Computed values

At the r2SCAN meta-GGA level, Ag8Zn2Al (space group C2/m, #12) shows a DOS(E_F) of 0.25 per eV per atom.
At the a hybrid's calculation of manganese's light (HSE06 ΔSCF on r²SCAN+U's structure, scaled to measurement) level, MgHf(BO3)2 (space group R-3, #148) shows a luminescence energy of divalent manganese of 1.95 eV.
According to r2SCAN meta-GGA, La8Au2Al (space group Imm2, #44) has a perceptual lightness L* of 86, a CIE 1976 a* coordinate of -1, a CIELAB b* (+ yellow, − blue) of 4 and a chroma in the CIE L*a*b* colour space of 4.
According to r2SCAN meta-GGA, AgTaWMo (space group Pm, #6) has a volume per atom of 16.6 Å³ per atom.
At the r²SCAN+rVV10 level, Pb(PF6)F (space group P-1, #2) shows an energy above hull (E_hull) of 0.0 meV per atom, a cohesion energy of 4.25 eV/atom, a ρ of 5.67 g/cm3 and a formation energy with SOC of -2.779 eV/atom.
Measurements on GdRh (Pm-3m) find a = 3.443 Å (CsCl type). At the r²SCAN+D4 level, GdRh (space group Pm-3m) shows a lattice parameter a of 3.434 Å.
According to r2SCAN meta-GGA, NaLiZn3O4 (space group Cm, #8) has an energy above hull (E_hull) of 10 meV per atom, a cohesion energy of 3.72 eV/atom and a ρ of 4.71 g/cm3.
At the HSE06 + SOC level, BaMgBiF (space group P4/nmm, #129) shows an intrinsic conductivity per unit relaxation time (σ/τ) at T = 600 K of 0.00075 ×10¹⁸ per Ω m s and an intrinsic conductivity per unit relaxation time (σ/τ) at T = 900 K of 0.023 ×10¹⁸ per Ω m s.